Simulation summary

- LaRhCu4 [Cmmm]: DFT-r2SCAN formation energy -0.31 eV/atom
- AgAlTe2 [I-42d], on the r2SCAN+rVV10 structure: G0W0@PBE computed band gap 2.07 eV; vs experiment: band gap = 2.27 eV (300 K, room-temperature measurement quoted from Tell et al.)
- K$_{3}$NaO$_{8}$Os$_{2}$ [P$\bar{3}$m1, No. 164]: DFT-HSE06 sizes of the largest moments within atomic spheres (Os) 0.69 μB, sizes of the largest moments within atomic spheres (O) 0.18 μB
- NiRh$_{2}$Sr$_{2}$ [P$\bar{3}$m1, No. 164]: DFT-r2SCAN (remark: the magnetic order is undecided) net magnetic moment 0.00 μB/atom
- BaPd5 [P6/mmm]: DFT-r2SCAN unscreened plasma energy of free electrons 4.19 eV, least unscreened plasma energy over polarisations 3.78 eV, lowest plasmon 7.39 eV, plasmonic quality −ε1/ε2 at 633 nm 0.42, sunlight absorbed by an opaque piece 40 %, daylight through a 10 nm film 29 %
- MoO$_{4}$Sr$_{2}$ [Pbca, No. 61]: DFT-HSE06 computed band gap 1.18 eV; vs experiment: MoO4Sr2 (I4/mmm): band gap = 0 eV (a metal, no gap)
- AlSb$_{0.875}$As$_{0.125}$–GaSb heterointerface (substrate: GaSb(110)): HSE06 + SOC electron barrier from the first layer into the second -0.406 eV, hole barrier from the first layer into the second -0.517 eV, computed first layer's gap 1.517 eV, computed second layer's gap 0.593 eV
- COTa$_{4}$ [C2/m, No. 12]: DFT-HSE06 formation energy -0.88 eV/atom
- Ag$_{2}$Cl$_{8}$MgSn$_{2}$ [C2/m, No. 12]: HSE06 with spin-orbit coupling where it matters, at 300 K density-of-states mass of the holes in HSE06 5.37 mₑ
- MnRh$_{5}$ [Amm2, No. 38]: DFT-r2SCAN mean Bader charge (Mn) 0.81 e, mean Bader charge (Rh) -0.16 e
- Co$_{7}$Nb$_{2}$ [C2/m, No. 12], external pressure of 15 GPa: PBEsol+DMFT largest lasting moment of a d shell in the paramagnet 0.337 μB, largest instantaneous moment of a d shell 1.737 μB, mass enhancement of the quasiparticles 1.513
- Mg3NpO6 [R-3]: r2SCAN shifted to the HSE06 gap onset of direct absorption at 1 per μm 4.99 eV, computed onset above band gap 0.84 eV, onset of direct absorption at 10 per μm 5.18 eV, direct absorption at 589 nm 0.00 per μm, efficiency of an ideal solar cell 0.5 μm thick by direct absorption 0.0 %
- BaF$_{8}$Sr$_{3}$ [Pm$\bar{3}$m, No. 221], O substituting for F, Δμ at the growth limit of lowest defect ΔH$_{f}$: r2SCAN with HSE06 band edges formation energy with Fermi level at valence band top (charge +2) -1.12 eV, formation energy with Fermi level at valence band top (charge 0) 1.29 eV, formation energy with Fermi level at valence band top (charge -1) 5.68 eV
- P$_{12}$Sn$_{3}$Sr$_{14}$ [R3, No. 146]: r2SCAN+rVV10 shifted to the HSE06 gap computed onset above band gap 0.02 eV, onset of direct absorption at 10 per μm 2.24 eV, direct absorption at 589 nm 8.1 per μm, efficiency of an ideal solar cell 0.5 μm thick by direct absorption 27.9 %
- AsP$_{3}$Si$_{2}$Zn$_{2}$ [C2, No. 5], O substituting for As: r2SCAN with HSE06 band edges zero phonon line (hole capture at charge -1) 1.30 eV, relaxation energy (hole capture at charge -1) 0.69 eV, mean phonon energy (hole capture at charge -1) 24 meV, lower bound on the Huang Rhys factor (hole capture at charge -1) 29.0, classical barrier to nonradiative capture (hole capture at charge -1) 0.13 eV, emission peak if radiative (hole capture at charge -1) 0.61 eV
- CCr$_{2}$N$_{3}$Ti$_{2}$ [R$\bar{3}$m, No. 166], neutral antisite C on the N sublattice (next to 6 Ti), 32-atom host supercell, chemical potentials taken from the elemental phases: r2SCAN+rVV10 formation energy 1.76 eV